[DFT-r2SCAN] zirconium titanium palladium oxide (ZrTi₂PdO) (I4/mcm): elastic shear modulus = 63.4 GPa, Young modulus = 169 GPa, Poisson's coefficient ν = 0.34, mass density = 6.98 g/cm3, bulk modulus = 172 GPa, AU = 0.48
[DFT-r2SCAN] Li4Ba (P63/mmc): bulk modulus B0 = 11 GPa
[DFT-r2SCAN] magnesium cadmium oxide (MgCd₃O₄) (P-43m): lowest q = 0 optical phonon frequency ν_opt (minus sign if imaginary) = 79.57 cm-1
[r2SCAN+rVV10] CsRbAsH (Cm): convex hull distance ΔE_hull = 39 meV per atom, cohesive energy = 2.19 eV per atom, mass density = 3.96 g/cm3
[DFT-r2SCAN] Rh₄Si₃As (Pm): 11 component of the elastic stiffness tensor in Voigt notation = 400 GPa, 12 component of the elastic stiffness tensor in Voigt notation = 121 GPa, 13 component of the elastic stiffness tensor in Voigt notation = 125 GPa, 22 component of the elastic stiffness tensor in Voigt notation = 253 GPa, 23 component of the elastic stiffness tensor in Voigt notation = 162 GPa, 33 component of the elastic stiffness tensor in Voigt notation = 335 GPa
[r2SCAN with spin–orbit coupling] strontium copper fluoride (SrCu₂F₈) (I422), p-type transport (remark: The holes are so heavy that they may hop rather than move in bands, which the calculation assumes): thermoelectric power at 300 K and a carrier density of 1e+18 cm⁻³ = 776 uV/K, thermoelectric power at 300 K and a carrier density of 1e+19 cm⁻³ = 578 uV/K, thermoelectric power at 300 K and a carrier density of 1e+20 cm⁻³ = 380 uV/K, thermoelectric power at 300 K and a carrier density of 1e+21 cm⁻³ = 187 uV/K
[DFT-r2SCAN] rutile MgF₂: modulus of elasticity in shear (isotropic) = 55.1 GPa, isotropic modulus of elasticity E = 141 GPa, Poisson's ratio of a randomly oriented polycrystal = 0.277, c11 = 144 GPa, c12 = 95.2 GPa, c13 = 65.2 GPa; vs observed: shear modulus 54.66 GPa (tetragonal), Young's modulus 138 GPa (298 K), Poisson's ratio 0.269, C11 140.8 GPa (single crystal, 300 K), C12 88 GPa (single crystal), C13 62 GPa (single crystal)
[DFT-r2SCAN] TaRuRhGa (I-4m2): spectral position of the reflectivity minimum = 750 nm, minimum reflectance of the dip = 46 %
[DFT-HSE06] silver iridium sulfide (AgIrS₂) (R-3m): computed minimum direct energy gap = 2.182 eV
[r2SCAN with HSE06 band edges] zinc oxide (ZnO), silicon substituting for oxygen, growth conditions giving the lowest defect formation energy (remark: further charges may be stable): formation energy at the VBM for charge state +1 = 3.80 eV, formation energy at the VBM for charge state 0 = 6.29 eV
[DFT-HSE06] zinc-blende GaN (F-43m), gallium on the nitrogen site (remark: further charges may be stable): (2+/+) thermodynamic transition level above the valence band edge = 1.39 eV, (2+/+) thermodynamic transition level below the conduction band edge = 1.61 eV, (+/0) thermodynamic transition level above the valence band edge = 2.14 eV, (+/0) thermodynamic transition level below the conduction band edge = 0.87 eV
[r2SCAN+SOC] famatinite Cu₃SbS₄ (I-42m), tellurium substituting for antimony, substitution level 1/4: mean density of states in a window of roughly ±0.4 eV centred on EF = 0.306 states/eV per atom
[HSE06 with spin–orbit coupling] InAs/Ga₀.₆₂₅In₀.₃₇₅As heterostructure, coherently strained to (001)-oriented In₀.₈₁Al₀.₁₉As: conduction band lineup (Ga0.625In0.375As measured from InAs) = 0.109 eV, valence band lineup (InAs measured from Ga0.625In0.375As) = -0.0930 eV, computed Eg(InAs) = 0.313 eV, computed Eg(In₀.₃₇₅Ga₀.₆₂₅As) = 0.329 eV
[MN12-SX] indium aluminum oxide (InAlO₃) (R3m): computed bandgap energy = 3.41 eV
[DFT-HSE06] Ni5GeSe2 (I4/mmm): computed bandgap energy = 0.00 eV
[r2SCAN with HSE06 band edges] Sr₃SbBO₃ (P6₃/mmc), silicon substituting for boron: (+/0) thermodynamic transition level above the valence band edge = 0.93 eV, (+/0) thermodynamic transition level below the conduction band edge = 2.00 eV, (0/-) thermodynamic transition level above the valence band edge = 1.66 eV, (0/-) thermodynamic transition level below the conduction band edge = 1.27 eV